Computed values

compound	symmetry	system	theory	remark	result
tetragonal MgMn3Te4	P-4m2, tetragonal	-	r2SCAN+rVV10 shifted to the HSE06 gap	-	refractive index at 589 nm (E ⊥ c) 2.63; refractive index for 589 nm light polarised parallel to the c-axis 2.59
trigonal Y3As2Bi	P-3m1, trigonal	-	DFT-r2SCAN	-	lattice parameter along the a axis 4.209 angstrom; c-axis length 10.48 angstrom; ρ 6.459 g cm⁻³; mean NN distance 2.958 angstrom; separation of the closest pair of atoms 2.920 angstrom
tetragonal CeHg2F8	I-42m, tetragonal	-	DFT-r2SCAN	-	cell volume per atom 15.4 A^3/atom
Sc3RuC4 on 4H-SiC(0001)	-	-	DFT-r2SCAN	-	interfacial energy 1.63 J/m2
cubic GeTe (100)/NaBr (100)	-	-	r2SCAN+rVV10 with HSE06 band edges	-	valence band step from NaBr to GeTe 3.03 eV; conduction band step from NaBr to GeTe -2.03 eV
InBiS2	R3m	-	rSCAN	-	ΔHf -0.40 eV/atom
tetragonal Sc4Zr2Ti3Al19	P4/mmm, tetragonal	pH: 7	a Pourbaix diagram (r2SCAN, with tabulated energies of ions and oxides)	-	Pourbaix decomposition energy at pH 7 and 0 V 4.35 eV/atom; dissolved plus gaseous atom fraction on an O- and H-free basis (pH = 7, E = 0 V) 0.00 %; Pilling–Bedworth ratio for the O-containing solids formed at pH 7 and 0 V 2.5
B1 LaSb	-	-	r2SCAN+rVV10	-	interband absorption onset energy 0.32 eV; αs (opaque sample) 62 %; light transmittance τv of a 10 nm layer 39 %; interband ε2 averaged over 800–2500 nm 11
TaMn3Ni12	P4/mmm	-	DFT-r2SCAN	metallic, and in good metals electrons carry most of the heat	bulk-to-shear modulus ratio 1.97; longitudinal wave velocity 5.87 km s⁻¹; transverse speed of sound 3.23 km s⁻¹; vm 3.60 km s⁻¹; TD 476 K; theoretical minimum κL 1.4 W m⁻¹ K⁻¹
MoN (10-10) on top of BiOF (001)	-	-	r2SCAN+rVV10	-	shortest distance across the interface 2.18 angstrom
C6H4O4N2·H2O	P-1	-	r2SCAN+rVV10	-	ρ 1.80 g cm⁻³; energy relative to competing phases 223 meV/atom; cohesive energy per atom 4.97 eV/atom
Ra2MgCaSe4	P2/m	-	mTASK	-	electron band mass 0.44 m_0
monoclinic Sr2CdPBi	P21/m, monoclinic	-	DFT-PBEsol	-	ΔHf -0.79 eV/atom
orthorhombic SrLaCuTe2S	Cmcm, orthorhombic	-	r2SCAN+rVV10	-	E_above_hull 84 meV/atom; cohesive energy per atom 4.67 eV/atom; ρ 5.72 g cm⁻³; formation enthalpy with spin-orbit coupling -1.603 eV/atom
monoclinic Ca8Zn2P	C2/m, monoclinic	-	DFT-r2SCAN	-	number of electrons per f.u. not assigned to any atom 0.42
La3Cu3In	Cmcm	-	DFT-r2SCAN	-	plasma energy 2.52 eV; Fermi-surface rms average of vF 2.53 ×10⁵ m/s; ρλ 22.1 ×10⁻¹⁶ Ω m²; min. plasma freq. 2.32 eV; maximum plasma frequency 2.89 eV; product of resistivity and electron mean free path along the most favourable axis 17.1 ×10⁻¹⁶ Ω m²